Computed values

crystal; space group; system; measured; theory; remark; result
BaCd2In2; I4/mmm; -; -; PBEsol; -; net moment 0.00 μB per atom
CsClO4; Cmcm; -; -; r2SCAN; -; net moment 0.00 μB per atom
BaUO2Br5F; P1; -; -; r2SCAN; -; volume 32.2 Å³ per atom
shandite Ni3Pb2S2; -; -; -; r2SCAN; -; "root-mean-square Fermi velocity 2.35 10⁵ m/s; ratio of the middle to the lowest plasma frequency 1.1"
YRu2Si2; I4/mmm; -; -; PBEsol; -; volume 16.3 Å³ per atom
delafossite CuFeO2; R-3m; -; ordered moment = 4.4 μB (delafosite, for Fe), saturation moment per atom = 1.25 μB (delafossite, rhombohedral, powder, in a saturating field, 8 K, pulsed-field magnetization); PBE+U; -; "largest atomic moment 3.89 μB; magnetisation 0.00 T; lead of parallel spins over the best other order -42 meV per magnetic atom"
Li6BaPd2; P6/mmm; -; -; r2SCAN; -; net moment 0.00 μB per atom
lambda-Ta2O5; Pbam; -; -; the Bethe-Salpeter equation (on r2SCAN's bands); -; "binding energy of the lowest singlet exciton by the Bethe-Salpeter equation 0.274 eV; separation of the lowest singlet from the first that isn't dark 274 meV; height of the lowest singlet exciton above the lowest triplet 2.6 meV"
LaAuZnAsP; P3m1; -; -; PBE; -; calculated band gap 0.00 eV
K3AgCl4; Pm-3m; -; -; PBEsol; -; volume 27.3 Å³ per atom
L12 YIn3; -; -; -; LDA; doubtful; mean Fermi velocity 6.399 10⁵ m/s
Ru; -; at 1.5 GPa; -; GFN1-xTB (tight binding); -; lowest optical phonon at the zone centre (negative if imaginary) 160.4 cm⁻¹
Au2AgIn; P-6m2; -; -; r2SCAN; -; "density of states within about 0.2 eV of the Fermi level 0.272 states/eV per atom; mean Fermi velocity 10.88 10⁵ m/s"
AgH3F4; R-3; -; -; r2SCAN+D4; -; "density-of-states mass of the electrons 0.64 mₑ; electrons' least distance to the next band, among the states near their edge 4.27 eV; electron mass in the lightest direction 0.62 mₑ; electron mass in the heaviest direction 0.72 mₑ; electrons' distance to the next band at their edge 4.58 eV; density-of-states mass of the holes 21.56 mₑ"
ThSn2O6; C2/m; -; -; r2SCANh; -; calculated band gap 4.48 eV
NiAs-type PtSn; P6_3/mmc; -; -; PBEsol; -; "density of states within about 0.2 eV of the Fermi level 0.359 states/eV per atom; mean Fermi velocity 10.53 10⁵ m/s; Drude plasma energy (mean over directions) 7.285 eV; Drude plasma energy (in the basal plane) 7.953 eV; Drude plasma energy (along c) 5.717 eV; resistivity times mean free path, ρλ (mean over directions) 10.08 10⁻¹⁶ Ω m²"
FrCuNpTe3; Cmcm; -; -; r2SCAN+rVV10; -; energy of formation -1.00 eV per atom
TiGeSe3; P-1; -; -; r2SCAN+rVV10; -; "largest atomic moment 0.65 μB; magnetisation 0.00 T; lead of parallel spins over the best other order -43.7 meV per magnetic atom"
Zn3Se2Br2; P-4m2; -; -; r2SCAN+rVV10; -; "calculated excess of a free layer's least direct gap over its band gap 0.00 eV; depth of a free layer's highest filled level below the vacuum's 6.70 eV; step in the vacuum level across a free layer 0.00 eV; calculated excess of a free layer's band gap over the crystal's 0.31 eV; net moment of a free layer 0 μB per nm²"
CuVO2; P6_3/mmc; -; -; r2SCAN; -; volume 11.0 Å³ per atom
TaVN2; P-6m2; -; -; MACE-MPA-0 (machine-learned potential); -; lowest optical phonon at the zone centre (negative if imaginary) 144.2 cm⁻¹
AgFeCl3; R3c; -; -; r2SCAN; -; calculated band gap 0.91 eV
benitoite (BaTiSi3O9); -; -; -; r2SCAN, for one domain at 0 K; -; size of the longitudinal piezoelectric coefficient d along c 0.0 pC/N
BaBe2N2; I4/mcm; -; -; HSE06; -; volume 13.3 Å³ per atom